NH4Sn2I5 in P31m was studied in HSE06, where its calculated minimum direct band gap equals 2.16 eV.

Within r2SCAN, Li2Fe2Sb3O12 in P2 is found to have a calculated minimum direct band gap of 1.10 eV.

Within r²SCAN+U, CrTi2O5 in Pmma is found to have a calculated minimum direct band gap of 1.16 eV.

In3Sn4P3S4 in P1 was studied in HSE06, where its calculated minimum direct band gap equals 1.47 eV.

Li2ZnMo2N4 in P-3m1 was studied in HSE06, where its calculated minimum direct band gap equals 2.37 eV.

Within HSE06, Mg3WN4 in Cmcm is found to have a calculated minimum direct band gap of 4.22 eV.

lanarkite-type dilead molybdate was studied in r2SCAN, where its calculated minimum direct band gap equals 3.33 eV.

strontium bromide iodide (SrIBr) in Pnma was studied in r2SCAN, where its calculated minimum direct band gap equals 4.13 eV. As measured, it has an optical gap of 5.7 eV (78 K).

Within r²SCAN+rVV10, MoSe2O7 in P1 is found to have a calculated minimum direct band gap of 2.58 eV.

SiHTe in P6_4 was studied in r2SCAN, where its calculated minimum direct band gap equals 2.31 eV.

RbSiHSe in C2/m was studied in HSE06, where its calculated minimum direct band gap equals 1.63 eV.

Within HSE06, bismuth copper oxyselenide (BiCuOSe) in P4/nmm is found to have a calculated minimum direct band gap of 1.27 eV, a calculated density of 8.83 g/cc and a formation energy ΔE_cp relative to the most competing phases of -43 meV atom⁻¹. When it is measured, the density is 8.9 g/cm³ (298 K, theoretical density from cell).